Simulation summary

At the HSE06+BSE level, C7H6N4S (P-1) shows a binding energy of the lowest zero-momentum exciton of 1.254 eV and a lowest bright exciton energy of 1.675 eV.
According to HSE06+BSE, GeF4 (I-43m) (external pressure of 1 GPa) has a binding energy of the lowest zero-momentum exciton of 3.346 eV, a lowest bright exciton energy of 5.640 eV, an energy at which optical absorption first reaches 10 per micrometre of 5.428 eV, a R(589 nm) of 3.442 % and a refractive index at a wavelength of 589 nm of 1.456.
According to HSE06+BSE, LuAlSi2O7 (C2) (remark: doubtful) has a binding energy of the lowest zero-momentum exciton of 1.364 eV and a n(589 nm) with excitonic effects of 1.823.
According to HSE06+BSE, SiO2 (C2) has a binding energy of the lowest zero-momentum exciton of 1.601 eV and a n(589 nm) with excitonic effects of 1.494. Experimentally, SiO2 (quartz, P3121) has a refractive index of 1.553 (at 589.3 nm, 293 K). Experimentally, SiO2 (α-quartz, P3121) has an exciton binding energy of 0.6 eV (single crystal, approximate, absorption edge minus first exciton peak).
According to HSE06+BSE, wurtzite BeO (+2.4% uniaxial strain parallel to [1-100]) has a binding energy of the lowest zero-momentum exciton of 0.650 eV, a lowest bright exciton energy of 8.672 eV and a n(589 nm) with excitonic effects of 1.794. Experimentally, unstrained BeO (hexagonal, P63mc) has a refractive index of 1.719 (293 K). Experimentally, unstrained BeO (wurtzite, P63mc) has an exciton binding energy of 175 meV.
At the HSE06+BSE level, TlPF6 (R-3m) (-0.8% (0001) biaxial strain) shows a binding energy of the lowest zero-momentum exciton of 1.401 eV, a lowest bright exciton energy of 6.122 eV and a n(589 nm) with excitonic effects of 1.659.
At the G0W0+BSE level, ordered Ge0.5Si0.5O2 (F-43m) shows a binding energy of the lowest zero-momentum exciton of 1.702 eV and a n(589 nm) with excitonic effects of 1.430.
According to HSE06+BSE, SiCl3 (R-3) (remark: doubtful: the k-points may have missed a band edge, or a crossing of bands) has a binding energy of the lowest zero-momentum exciton of 2.051 eV.
According to G0W0+BSE, Li3VO4 (I-43m) has a binding energy of the lowest zero-momentum exciton of 1.352 eV, a lowest bright exciton energy of 3.921 eV and a n(589 nm) with excitonic effects of 2.156.
According to HSE06+BSE, Xe (P63/mmc) (at 1.5 GPa) has a binding energy of the lowest zero-momentum exciton of 0.893 eV, a lowest bright exciton energy of 6.594 eV and a n(589 nm) with excitonic effects of 1.772. As measured, Xe (fcc, Fm-3m) at ambient pressure has an exciton binding energy of 1.02 eV (Wannier series Rydberg from n>1 states; n=1 exciton deviates, exciton series spectra). As measured, Xe (solid, Fm-3m) at ambient pressure has a refractive index of 1.485 (at 589 nm, 80 K).
According to HSE06+BSE, MgLa2HfO6 (R3) (remark: doubtful) has a binding energy of the lowest zero-momentum exciton of 0.675 eV, a lowest bright exciton energy of 5.831 eV, an energy at which optical absorption first reaches 10 per micrometre of 5.766 eV, a R(589 nm) of 12.96 % and a refractive index at a wavelength of 589 nm of 2.125.
At the HSE06+BSE level, CH3Cl (Cmc21) (at 6 GPa) shows a binding energy of the lowest zero-momentum exciton of 2.019 eV, a lowest bright exciton energy of 6.761 eV and a n(589 nm) with excitonic effects of 1.856.
According to G0W0+BSE, ordered Ba0.5Sr0.5O2 (C2/m) (external pressure of 4 GPa) has a binding energy of the lowest zero-momentum exciton of 1.720 eV, a R(589 nm) of 8.758 % and a refractive index at a wavelength of 589 nm of 1.841.
At the HSE06+BSE level, a sheet of Sc2Se3 (P-3m1) (1-layer-thick film) shows a binding energy of the lowest zero-momentum exciton of 0.517 eV and a lowest bright exciton energy of 2.320 eV.
At the HSE06+BSE level, a sheet of MgI2 (R-3m) (1-layer-thick film) shows a binding energy of the lowest zero-momentum exciton of 1.263 eV and a lowest bright exciton energy of 3.915 eV.
According to HSE06+BSE, a (001)-oriented surface of Al2MoO6 (P4_2/mnm) (4.3 Å thick) has a binding energy of the lowest zero-momentum exciton of 1.678 eV and a lowest bright exciton energy of 2.255 eV.
At the HSE06+BSE level, CsHF (C2/m) (external pressure of 3 GPa) shows a binding energy of the lowest zero-momentum exciton of 1.089 eV and a n(589 nm) with excitonic effects of 1.647.
At the HSE06+BSE level, cubic perovskite TlMnCl3 (Pm-3m) shows a binding energy of the lowest zero-momentum exciton of 0.720 eV, a lowest bright exciton energy of 4.305 eV and a n(589 nm) with excitonic effects of 2.017. Experiment gives it a refractive index of 1.9527 (G0, cubic perovskite, at 546.1 nm, 337 K).
According to HSE06+BSE, cubic perovskite RbZnF3 (Pm-3m) has a binding energy of the lowest zero-momentum exciton of 1.141 eV, a lowest bright exciton energy of 6.795 eV and a n(589 nm) with excitonic effects of 1.553. As measured, it has a refractive index of 1.508 (powder, at 589 nm, grain immersion).
At the HSE06+BSE level, C3H5N9 (P-1) (-2% (001) biaxial strain) shows a binding energy of the lowest zero-momentum exciton of 1.516 eV, a lowest bright exciton energy of 3.678 eV and a n(589 nm) with excitonic effects of 1.786.
According to HSE06+BSE, AlSBr (C2/m) has a binding energy of the lowest zero-momentum exciton of 0.890 eV and a n(589 nm) with excitonic effects of 2.034.
According to HSE06+BSE, C6H8N10O10 (P-1) (at 6 GPa) has a binding energy of the lowest zero-momentum exciton of 2.007 eV.
According to HSE06+BSE, SrMoO4 (I41/a) (at 16 GPa) has a binding energy of the lowest zero-momentum exciton of 1.592 eV, a lowest bright exciton energy of 3.920 eV and a n(589 nm) with excitonic effects of 2.068. As measured, SrMoO4 (I41/a) at ambient pressure has a refractive index of 1.91 (at 589 nm).
At the HSE06+BSE level, CaSO4 (Pmn2_1) shows a binding energy of the lowest zero-momentum exciton of 1.472 eV, a lowest bright exciton energy of 7.022 eV and a n(589 nm) with excitonic effects of 1.659. As measured, CaSO4 (anhydrite, Cmcm) has a refractive index of 1.575 (at 589 nm, single listed index).